| Formula | Symmetry | System | Method | Remark | Calculated band gap [eV] | observed |
|---|---|---|---|---|---|---|
| LuHgOS | Cmme | - | AM05 | - | 0.00 | - |
| Tl₂ZnSnS₄ | I-42m, #121 | - | r²SCAN+rVV10 | - | 1.01 | - |
| LaAg₂F₁₁ | Ibam, #72 | - | HSE06 | - | 1.93 | - |
| RbOsIrP₂ | I-4m2, #119 | - | r2SCAN | - | 0.00 | - |
| Tl₂CuZnF₆ | I4/mmm, #139 | - | HSE06 | - | 3.63 | - |
| HfNi₂Si₂ | Fmmm, #69 | - | r2SCAN | - | 0.00 | - |
| BaY2NiO5 | Immm | - | HISS | not the ground state | 3.66 | band gap 2.3 eV (photoemission and inverse photoemission) |
| CdGe₃Br₈ | R-3m, #166 | - | r²SCAN+rVV10 | - | 2.69 | - |
| AgCuHgGeS₄ | I-4, #82 | - | HSE06 | - | 1.12 | - |
| Ti2Ta2O9 | I41/amd | - | r2SCAN | - | 2.25 | - |
| Cu₃Fe₂(SeO₃)₆ | P2₁/c, #14 | - | r²SCAN+U | - | 1.33 | - |
| K2CdZnF6 | Fm-3m | - | r2SCAN | - | 4.06 | - |
| BaCu₂SiS₄ | I222, #23 | - | HSE06 | - | 2.19 | - |
| CeNiPuO₆ | P-31c, #163 | - | HSE06 | - | 2.35 | - |
| RuNi₃Si₈ | Pm-3m, #221 | +2.4% biaxial strain in (001), no Poisson relaxation | MS-B86bl | - | 0.00 | - |
| ordered Ti₀.₂Zr₀.₈ | R-3m, #166 | - | PBEsol+DMFT | - | 0.00 | - |